Calculated properties

At the HSE06+SOC level, HgAg₂SiTe₄ in I-42m, no. 121 shows a undoped conductivity over relaxation time (300 K) of 6.9e-05 ×10¹⁸ per Ω m s, a undoped conductivity over relaxation time (600 K) of 0.023 ×10¹⁸ per Ω m s and a undoped conductivity over relaxation time (900 K) of 0.22 ×10¹⁸ per Ω m s.
At the DFT (r2SCAN) level, the (110) surface of Ti3P in P42/n shows a surface energy of 2.01 J/m2.
According to DFT-PBEsol, Li2CN2 in I4/mmm (-0.5% biaxial strain in the (001) plane) has a hole mass (harmonic mean over directions) of 1.095 m_e, an energy relative to the unstrained cell of 0.172 meV/atom and a mean in-plane stress, positive in tension of -0.351 GPa.
At the DFT (r2SCAN) level, La5Ga4 in C2/m shows a calculated band gap of 0.00 eV.
According to r²SCAN+D3(BJ), a sheet of Sb₄S₃Se₃ in Pmc2₁, no. 26 (1 ML) has a cleavage energy of 0.48 J/m2.
At the DFT (r2SCAN) level, MnPd₁₂Pt₃ intermetallic in P4/mmm, no. 123 shows a plasma frequency of 4.68 eV, a rms Fermi velocity of 3.08 ×10⁵ m/s, a resistivity times mean free path of 9.43 ×10⁻¹⁶ Ω m², a lowest plasma frequency of 3.86 eV, a highest plasma frequency of 5.04 eV and a resistivity times mean free path along best axis of 8.03 ×10⁻¹⁶ Ω m².
At the DFT (r2SCAN) level, MgRu₂O₆ (magnesium ruthenium oxide) in P-31m, no. 162 shows a distance to the next valence band of its spin of 0.00 eV.
At the MACE-MPA-0 (machine-learned potential) level, CaMg₆Lu intermetallic in P-6m2, no. 187 shows a lowest optical phonon at the zone centre (negative if imaginary) of 50.12 cm⁻¹.
At the HSEsol level, the (100) face of Ru₃PtNi₂ intermetallic in Pmma, no. 51 (slab thickness = 3.7 Å) shows a work function of 5.12 eV.
According to r²SCAN+rVV10, a-Ge–Sb–Te (28 at.% Ge, 9 at.% Sb and 63 at.% Te) (remark: a learned potential made the glass) has a harmonic heat capacity (500 K) of 0.221 J/(g K) and a harmonic heat capacity (600 K) of 0.222 J/(g K).
At the DFT (r2SCAN) level, B20 OsSi shows an energy above hull of 0.0 meV/atom, a cohesive energy of 6.77 eV/atom, a density of 13.46 g/cm³ and a formation energy with spin-orbit coupling of -0.336 eV/atom. In experiments on it, the density is 13.71 g/cm³ (FeSi type) and the formation enthalpy is -65.2 kJ/mol (298 K).
According to hybrid DFT (HSE06), KCrVCl₆ (potassium chromium vanadium chloride) in P-31c, no. 163 has a calculated least direct gap of 1.99 eV.
At the PET-OMAD-S (machine-learned potential) level, palmierite-type Ba3Nb2O8 in R-3m shows a volume of 17.1 Å³/atom. In the lab, it shows a volume of 17.29 Å³/atom (diffraction).
At the DFT (r2SCAN) level, Ca₂Mg₅Ag₄ intermetallic in Fmmm, no. 69 shows a mean Bader charge (Ca) of 1.39 e, a mean Bader charge (Mg) of 1.22 e and a mean Bader charge (Ag) of -2.23 e.
At the hybrid DFT (HSE06) level, BaIn₂Sb (barium indium antimonide) in P4mm, no. 99 shows a lowest optical phonon at the zone centre (negative if imaginary) of 57.35 cm⁻¹.
According to r²SCAN+rVV10, Y₄RuTe₃ (yttrium ruthenium telluride) in Cmmm, no. 65 has a states at Fermi level with spin-orbit coupling of 0.62 per eV per atom.